Q: What does DFT (r2SCAN) give for CuGe<sub>2</sub>As<sub>3</sub> in Cc?
A: The density is 5.46 g/cm³, the energy above competing phases is -12 meV/atom, the cohesive energy is 3.44 eV/atom and the states at Fermi level is 0.03 per eV per atom.

Q: What does r²SCAN+rVV10 give for cesium lead iodide (CsPb<sub>2</sub>I<sub>5</sub>) in Cmmm?
A: The density is 5.27 g/cm³, the energy above competing phases is 64 meV/atom and the cohesive energy is 2.72 eV/atom.

Q: What does r²SCAN+rVV10 give for amorphous SiBON (20.1 at.% Si, 18.5 at.% B, 48.5 at.% O and 12.9 at.% N) (remark: a learned potential made the glass)?
A: The density is 2.098 g/cm³, the Young's modulus is 57.350 GPa, the mean coordination of the cations is 3.446, the mean bond length is 1.546 Å and the formation energy is -2.315 eV/atom.

Task: estimate the DFT (r2SCAN) result for the Ba-Al compound BaAl<sub>3</sub> in Cmcm.
Answer: density 3.45 g/cm³, energy above competing phases 28 meV/atom, cohesive energy 3.46 eV/atom and states at Fermi level 0.40 per eV per atom

Task: estimate the DFT (r2SCAN) result for tantalum ruthenium gallium germanide (Ta<sub>3</sub>Ru<sub>12</sub>Ga<sub>10</sub>Ge) in Cmmm.
Answer: density 11.45 g/cm³, energy above competing phases 24 meV/atom and states at Fermi level 0.21 per eV per atom

Q: What does DFT (r2SCAN) give for the K-Na-Au compound K<sub>2</sub>NaAu<sub>2</sub> in P4<sub>2</sub>/mnm?
A: The density is 5.52 g/cm³, the energy above competing phases is 43 meV/atom, the cohesive energy is 2.18 eV/atom and the states at Fermi level is 0.28 per eV per atom.

Q: What does DFT (r2SCAN) give for the K-Au-Hg compound K<sub>2</sub>AuHg in P2<sub>1</sub>/m?
A: The density is 5.62 g/cm³, the energy above competing phases is -12 meV/atom, the cohesive energy is 1.72 eV/atom and the states at Fermi level is 0.41 per eV per atom.

Task: estimate the r²SCAN+rVV10 result for Al<sub>3</sub>SbO<sub>6</sub> in P2<sub>1</sub>/m.
Answer: density 4.54 g/cm³, energy above competing phases 77 meV/atom and cohesive energy 5.93 eV/atom

Q: What does DFT (r2SCAN) give for copper tungsten oxide (Cu<sub>4</sub>WO<sub>5</sub>) in I4?
A: The density is 6.62 g/cm³, the energy above competing phases is 42 meV/atom and the cohesive energy is 4.97 eV/atom.

Q: What does r²SCAN+rVV10 give for amorphous Ge30Sb21S49 (remark: a learned potential made the glass)?
A: The density is 3.98 g/cm³.

Task: estimate the r²SCAN+U result for copper nickel chromium oxide (CuNi<sub>2</sub>CrO<sub>6</sub>) in R3.
Answer: density 5.82 g/cm³, energy above competing phases 108 meV/atom and states at Fermi level 0.46 per eV per atom

Q: What does r²SCAN+rVV10 give for amorphous HfZrAlON (17 at.% Hf, 11 at.% Zr, 7.4 at.% Al, 60.1 at.% O and 4.5 at.% N) (remark: a learned potential made the glass)?
A: The density is 7.24 g/cm³.

Task: estimate the r²SCAN+rVV10 result for BeGa<sub>2</sub>SiP<sub>4</sub> in I-4.
Answer: density 3.42 g/cm³ and cohesive energy 4.10 eV/atom

Task: estimate the r²SCAN+rVV10 result for osmium selenide (OsSe<sub>6</sub>) in P2<sub>1</sub>.
Answer: density 6.58 g/cm³, energy above competing phases 48 meV/atom and cohesive energy 3.62 eV/atom

Task: estimate the DFT (r2SCAN) result for zirconium aluminum oxide (Zr<sub>2</sub>AlO<sub>5</sub>) in Cmcm.
Answer: density 4.793 g/cm³, mean distance to the nearest neighbour 1.952 Å, lattice constant a 3.863 Å, lattice constant b 10.61 Å, lattice constant c 9.790 Å and mean distance from the Zr site to its 6 nearest neighbours 2.164 Å

Q: What does r²SCAN+rVV10 give for amorphous tantalum silicon aluminum lanthanum oxide (Ta<sub>0.54</sub>Si<sub>0.3</sub>Al<sub>0.08</sub>La<sub>0.08</sub>O<sub>2.19</sub>) (remark: a learned potential made the glass)?
A: The density is 5.498 g/cm³, the Young's modulus is 79.052 GPa, the mean coordination of the cations is 5.095, the mean bond length is 1.927 Å and the formation energy is -3.076 eV/atom.

Task: estimate the r²SCAN+rVV10 result for amorphous Si68B32 oxide (remark: a learned potential made the glass).
Answer: density 2.133 g/cm³, Young's modulus 51.257 GPa, mean coordination of the cations 3.675, mean bond length 1.554 Å and formation energy -2.835 eV/atom

Task: estimate the r²SCAN+rVV10 result for amorphous Se-Sn (7 at.% Sn, balance Se) (remark: a learned potential made the glass).
Answer: density 4.36 g/cm³

Q: What does DFT (r2SCAN) give for TlMgBO<sub>3</sub> in P2<sub>1</sub>3?
A: The density is 5.77 g/cm³, the energy above competing phases is 62 meV/atom and the cohesive energy is 5.35 eV/atom.

Task: estimate the r²SCAN+rVV10 result for PuHBr<sub>2</sub> in P6<sub>3</sub>/mmc.
Answer: density 7.18 g/cm³

Q: What does r²SCAN+rVV10 give for barium manganese sulfide (Ba<sub>2</sub>MnS<sub>3</sub>) in Pnma?
A: The density is 4.39 g/cm³, the energy above competing phases is -14 meV/atom and the cohesive energy is 4.90 eV/atom.

Task: estimate the DFT (r2SCAN) result for Sc7Ni3P3S5 in R3m.
Answer: density 4.06 g/cm³, energy above competing phases 124 meV/atom, cohesive energy 5.34 eV/atom and states at Fermi level 0.28 per eV per atom

Task: estimate the DFT-PBEsol result for the Eu-Cu-Sn compound EuCu<sub>2</sub>Sn<sub>2</sub> in C2/m.
Answer: density 8.242 g/cm³, mean distance to the nearest neighbour 2.674 Å, lattice constant a 11.01 Å, lattice constant b 4.241 Å, lattice constant c 4.722 Å and β of the conventional cell 109.3 °
As measured, it has a = 11.1, b = 4.307, c = 4.824 Å (powder diffraction, on the paper's own axes).

Task: estimate the DFT (r2SCAN) result for zirconium germanide (ZrGe<sub>7</sub>) in Pmma.
Answer: density 5.88 g/cm³, energy above competing phases 45 meV/atom, cohesive energy 4.29 eV/atom and states at Fermi level 0.17 per eV per atom

Q: What does r²SCAN+U give for Cu<sub>4</sub>Mn<sub>3</sub>FeIn<sub>8</sub>O<sub>20</sub> in Pm?
A: The density is 6.23 g/cm³ and the energy above competing phases is 53 meV/atom.

Task: estimate the DFT (r2SCAN) result for GaAl2P3 in Imm2.
Answer: density 2.93 g/cm³, energy above competing phases 3 meV/atom and cohesive energy 4.03 eV/atom

Q: What does DFT (r2SCAN) give for TlPd2TiO5 in Cmmm?
A: The density is 7.85 g/cm³, the energy above competing phases is 109 meV/atom, the cohesive energy is 4.73 eV/atom and the states at Fermi level is 0.25 per eV per atom.

Q: What does DFT (r2SCAN) give for barium strontium bismuth fluoride (BaSrBiF<sub>7</sub>) in C2/m (NSP calculation)?
A: The density is 5.88 g/cm³ and the cohesive energy is 4.82 eV/atom.

Task: estimate the DFT (r2SCAN) result for palladium thallium selenide (PdTlSe) in C2/m.
Answer: density 8.577 g/cm³, mean distance to the nearest neighbour 2.621 Å, lattice constant a 13.49 Å, lattice constant b 3.732 Å, lattice constant c 5.999 Å and β of the conventional cell 91.83 °

Task: estimate the vdW-DF-cx result for palladium platinum selenide (PdPtSe<sub>2</sub>) in Pmmm.
Answer: density 8.86 g/cm³ and energy above competing phases 101 meV/atom

Task: estimate the DFT (r2SCAN) result for Hf6Zr2Si7S3 in Cmcm.
Answer: density 8.33 g/cm³, energy above competing phases 24 meV/atom, cohesive energy 6.16 eV/atom and states at Fermi level 0.25 per eV per atom

Task: estimate the r²SCAN+rVV10 result for amorphous hafnium titanium lutetium oxide (Hf<sub>0.47</sub>Ti<sub>0.29</sub>Lu<sub>0.24</sub>O<sub>1.88</sub>) (remark: a learned potential made the glass).
Answer: density 7.99 g/cm³